gallium tantalate (GaTaO4) (Cmmm) | PET-OMat-S (machine-learned potential) | volume 11.3 Å³/atom
Mo3CrB4 (Amm2) | r2SCAN+SOC | magnetic anisotropy constant 0.027 MJ/m³ | magnetic anisotropy energy 0.013 meV per magnetic atom | spin magnetisation 0.25 T
Hf2FePd (P4/mmm) | DFT (r2SCAN) | shear modulus 54.8 GPa | Young's modulus 147 GPa | Poisson ratio 0.34 | density 12.7 g/cm³ | hydrostatic bulk modulus 153 GPa | universal anisotropy index 0.10
Ba3Cr2WO9 (P63/mmc) | r2SCAN+U and PBEsol+U | electronic permittivity 5.59 | ionic permittivity 13.3 | refractive index 2.37 | birefringence 0.079 | reflectance below the gap 0.165 | electronic polarisability 28.6 Å³ per formula unit
CdTe(110)/LaScO3(100) junction | r2SCAN+rVV10 | work of separation 0.48 J/m² | shortest distance across 2.20 Å | interface dipole 0.95 eV
Y6P2Te3S (C2/m) | r2SCAN+rVV10 | calculated band gap with spin-orbit coupling 0.00 eV
Y3RhAl3Sn2 (P-62m) | DFT (r2SCAN) | states at the Fermi level 0.26 per eV per atom
DyH2(111)/TiAl(101) junction | r2SCAN+rVV10 | work of separation 2.02 J/m² | shortest distance across 1.97 Å | contact potential -1.47 eV
CaMg8Al4 (I4/mmm) | DFT (r2SCAN) | formation energy -0.07 eV/atom
Fe2ScO2(BO3) (Pbam) | r2SCAN+U | other spins edge below the valence band top 0.16 eV | other spins edge above the conduction band bottom 0.21 eV
RbNdW2O8 (C2/c) | DFT (r2SCAN) | elastic constant (C44) 55.2 GPa | elastic constant (C55) 48.4 GPa | elastic constant (C66) 54.5 GPa | elastic constant (C15) 2.3 GPa | elastic constant (C25) 12.8 GPa | elastic constant (C35) 24.3 GPa
post-perovskite calcium stannate, +1% uniaxial strain parallel to [100] | rigid-ion Morse (force field) | volume 12.2 Å³/atom [observed: unstrained CaSnO3 (Pm-3m): volume = 10.97 Å³/atom (diffraction)]
monoclinic hafnium oxide (P21/c), Ta–Al defect pair (Ta_{Hf}–Al_{Hf}) | hybrid DFT (HSE06) | transition level above valence band (+1/0) 0.61 eV | transition level below conduction band (+1/0) 5.07 eV | transition level above valence band (0/-1) 4.85 eV | transition level below conduction band (0/-1) 0.84 eV | transition level above valence band (-1/-2) 5.37 eV | transition level below conduction band (-1/-2) 0.32 eV
WCr4 (I4/m) | DFT (r2SCAN) | log moment slope with log volume 2.45 | hydrostatic bulk modulus 140 GPa
CuFeCrO4 (P4122) | r2SCAN+U | nearest neighbours (Fe–O) 1.86 Å | nearest neighbours (Cr–O) 1.94 Å | nearest neighbours (Cu–O) 1.98 Å
Hg3Tl4O2 (C2/m) | r2SCAN+rVV10 | plasma frequency 0.44 eV | rms Fermi velocity 2.71 ×10⁵ m/s | resistivity times mean free path 758 ×10⁻¹⁶ Ω m² | lowest plasma frequency 0.29 eV | highest plasma frequency 0.50 eV | resistivity times mean free path along best axis 609 ×10⁻¹⁶ Ω m²
V2Te3 (C2/m) | r2SCAN+rVV10 | elastic constant (C46) 2.3 GPa
ZnGa2O4(100)/Cu2HgSiTe4(001) junction | r2SCAN+rVV10 | shortest distance across 1.89 Å | interface dipole 1.19 eV
MnFe3 (P63/mmc) | hybrid DFT (HSE06) | calculated band gap 0.00 eV
NbGe5 (P-1), without spin polarization | DFT (r2SCAN) | formation energy -0.04 eV/atom
BaU4O10 (I4/mmm) | r2SCAN+U | interband ε2 (3 eV) 1.4 | interband ε2 (5 eV) 4.4
MnO2 (P-31m) | r2SCAN+U | largest atomic moment 2.58 μB | magnetisation 0.00 T | lead of parallel spins over the best other order -29.1 meV per magnetic atom [observed: MnO2 (P42/mnm): ordered moment = 2.34 μB (for Mn)]
NaTlCu2F8 (I422) | DFT (r2SCAN) | volume 12.1 Å³/atom
germanium monosulfide (GeS) (P3m1), 300 K | r2SCAN+rVV10 | lattice thermal conductivity (a) 14 W/(m K) | lattice thermal conductivity (b) 14 W/(m K) | lattice thermal conductivity (c) 3.0 W/(m K) [observed: GeS (Pnma): thermal conductivity = 2 W/(m K) (single crystal, 298 K, approximate)]
CuAu3(110)/MgAl2O4(110) junction | r2SCAN+rVV10 | shortest distance across 1.88 Å | interface dipole 0.23 eV
Ta7B2 (P2/m) | DFT (r2SCAN) | formation energy -0.32 eV/atom
La4Al2O9 (P21/c), Al-site vacancy (V_{Al}), 4e site (0.15, 0.19, 0.62) | r2SCAN with HSE06 band edges | transition level above valence band (+3/+2) 0.99 eV | transition level below conduction band (+3/+2) 4.73 eV | transition level above valence band (+2/+1) 1.39 eV | transition level below conduction band (+2/+1) 4.32 eV | transition level above valence band (+1/0) 1.67 eV | transition level below conduction band (+1/0) 4.05 eV
NiBTe3 (P-3m1) | r2SCAN+rVV10 | volume 23.0 Å³/atom
amorphous Si51B25Zr17Ca7 oxynitride with 26% N | r2SCAN+rVV10 (remark: a learned potential made the glass) | density 2.955 g/cm³ | Young's modulus 84.367 GPa | mean coordination of the cations 4.117 | mean bond length 1.791 Å | formation energy -2.466 eV/atom
ZnBeTe2 (Pmn21), Ho at the Zn position (Ho_{Zn}), at the allowed chemical potentials that minimize its formation energy | r2SCAN+rVV10 with HSE06 band edges (remark: further charges may be stable) | formation energy with Fermi level in mid gap 2.46 eV
CaPtLi2 (P4/mmm), on the lattice of CaPtAu2 | DFT (PBEsol) (remark: without LO-TO splitting) | highest zone-center phonon 424 cm-1
silicon dicarbodiimide (Si(CN2)2) (Pn-3m), hole transport | r2SCAN+SOC | highest power factor over relaxation time (300 K) 42 ×10¹⁰ W/(m K² s) | highest power factor over relaxation time (600 K) 69 ×10¹⁰ W/(m K² s) | highest power factor over relaxation time (900 K) 86 ×10¹⁰ W/(m K² s)